{"formula": "rocksalt PbTe", "sg": "Fm-3m", "xc": "PET-OMAD-S (machine-learned potential)", "volume per atom [Å^3/atom]": 33, "measured": "volume 33.73 Å³/atom (diffraction)"}
{"formula": "ordered Cd0.5Zn0.5S", "sg": "P-4m2", "case": "at 2 GPa", "xc": "PET-MAD-S 1.6+D3(BJ) (machine-learned potential)", "volume per atom [Å^3/atom]": 21}